Simulation summary

compound; space group; system; observed; method; remark; result
SOBr2; P21/m; -; -; r²SCAN+D3(BJ); -; electron effective mass m* 2.07 m_0
Ba3 Cu2 Hg1 O10 Sr1 Tl2; I4mm, No. 107; -; -; HSE06; -; computed smallest valence-to-conduction band separation at the same k-point 1.21 eV
Be1 Mg1 N3 P1; Cc, No. 9; -; -; r2SCAN; -; mean atomic volume 9.2 Å3/atom
Cl12 Mo1 Se2; Fdd2, No. 43; -; volume = 26.17 Å³/atom (diffraction); r²SCAN+U+rVV10; -; mean atomic volume 25.6 Å3/atom
Ag2 As1 Ni3; R-3m, No. 166; -; -; r2SCAN; -; "N(E) within ~0.2 eV of EF 0.636 states/eV per atom; free-carrier plasma energy averaged over all directions 3.714 eV; ab-plane unscreened plasma frequency 3.538 eV; Drude plasma energy ħω_p along the c axis 4.045 eV; mean ρ0 × λ over crystal directions 12.76 10⁻¹⁶ Ω m²; ρλ figure of merit for basal-plane transport 12.76 10⁻¹⁶ Ω m²"
Cl6 Hf1 Te4; P-1, No. 2; -; -; r²SCAN+rVV10; -; "hafnium electric field gradient (Vzz) -9.86 ×10²¹ V/m²; EFG asymmetry parameter η at the Hf site 0.13; abs(CQ) for Hf 803 MHz; highest nuclear quadrupole resonance frequency of hafnium 172 MHz"
Al2 Ge1 In2 Mg1 Se8; Cm, No. 8; -; -; r2SCAN; -; "ρ 4.920 g/cm³; mean nearest-neighbour (NN) spacing 2.531 Å; a-axis lattice constant 13.40 Å; b-axis lattice constant 7.878 Å; unit-cell edge length c 7.833 Å; conventional unit-cell parameter β 124.3 °"
Sc4Sb2N; I4/mmm; -; -; r2SCAN; -; "n(Sc 3d) per atom summed over filled states 1.9; barycentre of the filled part of the Sc 3d band referenced to the Fermi energy -2.54 eV; n(Sb 5s) per atom summed over filled states 1.6; barycentre of the filled part of the Sb 5s band referenced to the Fermi energy -10.33 eV; n(Sb 5p) per atom summed over filled states 4.0; barycentre of the filled part of the Sb 5p band referenced to the Fermi energy -3.50 eV"
Cd1 Ga1 Nd1; P-62m, No. 189; -; -; r2SCAN; -; "n(Nd 5d) per atom summed over filled states 2.3; barycentre of the filled part of the Nd 5d band referenced to the Fermi energy -2.00 eV; n(Cd 4d) per atom summed over filled states 9.9; barycentre of the filled part of the Cd 4d band referenced to the Fermi energy -9.23 eV; n(Ga 4s) per atom summed over filled states 1.3; barycentre of the filled part of the Ga 4s band referenced to the Fermi energy -6.25 eV"
Ba2 Pb1 Ru1 S6; P4/mmm, No. 123; under 4 GPa; -; r2SCAN; -; mean atomic volume 23.8 Å3/atom
F4 Np1 O2 Rb2; C2/m, No. 12; -; -; r²SCAN+U; -; E_f -3.18 eV/atom
Am1 Cs1 O8 W2; C2/c, No. 15; -; -; r2SCAN; -; "dNN(W–O) 1.77 Å; dNN(Am–O) 2.38 Å; dNN(Cs–O) 2.98 Å"
fcc Ir; -; substitutional tantalum (TaIr), 1 out of 27; -; r2SCAN; -; N(E) within ~0.4 eV of EF 0.822 states/eV per atom
vertical MoxW1−xSe2 (x = 0.25)/PtTe2 heterostructure of monolayers; -; -; -; HSE06 with r²SCAN's spin-orbit shift; -; "computed energy gap of PtTe2 0.646 eV; computed energy gap of Mo0.25W0.75Se2 1.74 eV"
C1 N2 O2 Y2; P63/mmc, No. 194; -; -; r2SCAN; -; "effective mass of electrons in the (001) plane 0.66 m_0; electron effective mass along the c axis 1.6 m_0"
Al1 P1 Se4; I222, No. 23; for T = 600 K; -; r²SCAN+rVV10; -; "upper cut-off frequency enclosing 50% of the integrated spectral thermal conductivity κ(ω) 64 cm-1; upper cut-off frequency enclosing 90% of the integrated spectral thermal conductivity κ(ω) 181 cm-1"
Ir2 Si1; Fm-3m, No. 225; -; -; r2SCAN; -; rms electron velocity at the Fermi level 7.74 10⁵ m/s
In1 La1 S2; R-3m, No. 166; -; -; PET-MAD-S 1.6 (machine-learned potential); -; E_f -1.66 eV/atom
Ta2 Te3; C2/m, No. 12; -; -; r²SCAN+rVV10; -; "√⟨u²⟩ per Cartesian component for Ta at 0 K 0.031 Å; √⟨u²⟩ per Cartesian component for Te at 0 K 0.036 Å"
As2 S2 Se1; P21/c, No. 14; selenium-site vacancy (VSe); -; r²SCAN+rVV10 with HSE06 band edges; further charges may be stable; "ε(0/2+) − Ev 0.70 eV; Ec − ε(0/2+) 1.09 eV; acceptor ionization energy (-/0) 1.33 eV; Ec − ε(-/0) 0.46 eV"
Cu3CrS4; P-43m; -; -; HSE06; -; computed Eg 0.00 eV
Ima2 Ba2In2O5(100) on Amm2 BaTiO3(010); -; -; -; r²SCAN+rVV10; -; "work of separation per unit area 1.86 J m-2; shortest film–substrate distance 1.93 Å; interface dipole potential step ΔV 0.53 eV"
Ag1 Ba3 Bi2 O9; P-3m1, No. 164; -; -; r2SCAN; -; "optical absorption per unit volume of a small spherical particle in water between 400 and 700 nm 25 μm²/μm³; optical absorption per unit volume of a small spherical particle in water between 700 and 1350 nm 18 μm²/μm³"
C1 La1 Y1; Pmmn, No. 59; -; -; r²SCAN+rVV10; -; "lanthanum electric field gradient (Vzz) -12.4 ×10²¹ V/m²; EFG asymmetry parameter η at the La site 0.59; abs(CQ) for La 61.9 MHz; highest nuclear quadrupole resonance frequency of lanthanum 12.8 MHz; yttrium electric field gradient (Vzz) -10.8 ×10²¹ V/m²; EFG asymmetry parameter η at the Y site 0.11"
CaAu4Al3; P4/mmm; -; -; r2SCAN; -; "n(Au 5d) per atom summed over filled states 9.6; barycentre of the filled part of the Au 5d band referenced to the Fermi energy -5.23 eV; n(Al 3p) per atom summed over filled states 2.5; barycentre of the filled part of the Al 3p band referenced to the Fermi energy -3.45 eV"
ordered Hf0.5Zr0.5TiAs; I4mm, No. 107; -; -; HSE06; -; "elastic constant C33 282.5 GPa; elastic constant C44 72.62 GPa; Poisson's ratio from the Hill-averaged bulk and shear moduli 0.274; longitudinal wave velocity of the polycrystalline aggregate 5.606 km s⁻¹; polycrystalline transverse sound velocity 3.126 km s⁻¹; elastic-constant Debye temperature TD 400.4 K"
Li1 Sn1 Te2; R-3m, No. 166; -; -; r2SCAN; -; computed Eg 0.00 eV
ordered MgTe0.75S0.25; Pmn21, No. 31; for T = 300 K; -; r²SCAN+rVV10; -; "upper cut-off frequency enclosing 50% of the integrated spectral thermal conductivity κ(ω) 33 cm-1; upper cut-off frequency enclosing 90% of the integrated spectral thermal conductivity κ(ω) 65 cm-1"
fergusonite LaNbO4; C2/c; holes; -; r²SCAN with spin–orbit coupling; -; "Seebeck coefficient at 600 K and a carrier concentration of 1e+18 cm⁻³ 773 μV/K; Seebeck coefficient at 600 K and a carrier concentration of 1e+19 cm⁻³ 575 μV/K; Seebeck coefficient at 600 K and a carrier concentration of 1e+20 cm⁻³ 377 μV/K; Seebeck coefficient at 600 K and a carrier concentration of 1e+21 cm⁻³ 187 μV/K"
Al3 Ce1 In5 Pd2; Cm, No. 8; (100) plane strained biaxially by +1.5%; -; PET-OMat-S (machine-learned potential); -; mean atomic volume 22.0 Å3/atom
amorphous Te0.42Sb0.36Se0.22; -; -; -; r²SCAN+rVV10; "a learned potential made the glass; this method failed its lab check; its conductivities tend to be low"; "κAF(300 K) 0.164 W/(m K); thermal diffusivity κ/(ρc) at 300 K 0.138 mm²/s"
Ca1 Ga6 Sc5; C2/m, No. 12; -; -; r2SCAN; -; "ε2^inter(0.5 eV) 30; ε2^inter(0.75 eV) 29; ε2^inter(1 eV) 31; ε2^inter(1.25 eV) 29; ε2^inter(1.5 eV) 28; ε2^inter(2 eV) 23"